Na6O2BrI [P4/mmm] was studied in revPBE, where its calculated bandgap equals 2.04 eV.
In experiments on Cs3Sb (Fm-3m), the band gap is 1.6 eV (DO3). Within HSE06, cubic tricesium antimonide is found to have a calculated bandgap of 1.31 eV.
Within HSE06, Sc2InAlN4 [Cmmm] is found to have a calculated bandgap of 2.07 eV.
In experiments on NbO2F (ReO3 type, Pm-3m), the optical gap is 3.1 eV (diffuse reflectance). NbO2F [P21] was studied in HSE06, where its calculated bandgap equals 3.73 eV.
When unstrained CdSe (zincblende, F-43m) is measured, the band gap is 1.7 eV (300 K). Within HSE06@PBE, cubic cadmium(II) selenide [No. 216] (uniaxially strained by -2.4% along [001]) is found to have a calculated bandgap of 1.31 eV.
NaAg6O8 [Fm-3m] was studied in r2SCAN, where its calculated bandgap equals 0.00 eV.
Experiment gives AgInTe2 (I-42d) a band gap of 0.95 eV (chalcopyrite, thermal gap at 0 K). silver indium ditelluride chalcopyrite was studied in LDA (remark: doubtful: the gap is so narrow that the bands may be crossed or inverted), where its calculated bandgap equals 0.04 eV.
Within PW91, TaWMoN3 [P3m1] is found to have a calculated bandgap of 0.00 eV.
CuIn3Sb2Se2 [No. 115] was studied in HSE06, where its calculated bandgap equals 0.24 eV.
In the lab, unstrained Si (4H, P63/mmc) shows an optical gap of 1.2 eV (single crystal). Within B3LYP, hexagonal diamond Si [P63/mmc] (-1.5% biaxial strain in the (10-10) plane) is found to have a calculated bandgap of 1.40 eV.
In experiments on SrBiO2Cl (Cmcm), the band gap is 3.5 eV (powder). SrBiO2Cl [No. 63] was studied in HSE06, where its calculated bandgap equals 4.49 eV.
Within r2SCAN, W2ReB2C2 [P63mc] is found to have a calculated bandgap of 0.00 eV.
Experimentally, MgGeO3 (Pbca) has an optical gap of 5.68 eV (polycrystal, 295 K, diffuse reflectance). magnesium metagermanate ilmenite was studied in HSE06, where its calculated bandgap equals 6.01 eV.
In experiments on Y5Si3 (P63/mcm), the band gap is 0 eV (a metal, no gap). Mn5Si3-type Y5Si3 was studied in r2SCAN, where its calculated bandgap equals 0.00 eV.
Within r²SCAN+rVV10, CsUS3 [P63/mmc] is found to have a calculated bandgap of 0.88 eV.
antifluorite Li2Se [Fm-3m] (+0.8% uniaxial strain along [001]) was studied in GW (G₀W₀@PBE), where its calculated bandgap equals 4.38 eV.
GeBi2Sb2Te7 [No. 164] was studied in MS2, where its calculated bandgap equals 0.27 eV.
LiAuF4 (lithium tetrafluoroaurate) [No. 84] was studied in DD-r²SCANH with spin-orbit coupling, where its calculated bandgap equals 7.71 eV.
Within HSE06, AgNiF4 [No. 14] is found to have a calculated bandgap of 2.37 eV.
Within PBEsol, BAlN2 [No. 166] is found to have a calculated bandgap of 2.64 eV.
BaPbF4 [P4/nmm] was studied in HSE06+D3, where its calculated bandgap equals 5.30 eV.
Within DD-r²SCANH with spin-orbit coupling, LiBiO2 [No. 13] is found to have a calculated bandgap of 4.06 eV.
Within HSE06, RbZn4P3 [P4/mmm] is found to have a calculated bandgap of 0.99 eV.
When unstrained NiSi (Pnma) is measured, the band gap is 0 eV (metallic, no gap). NiSi (nickel monosilicide) [No. 221] (at the lattice parameters of NiAl) was studied in PBE, where its calculated bandgap equals 0.00 eV.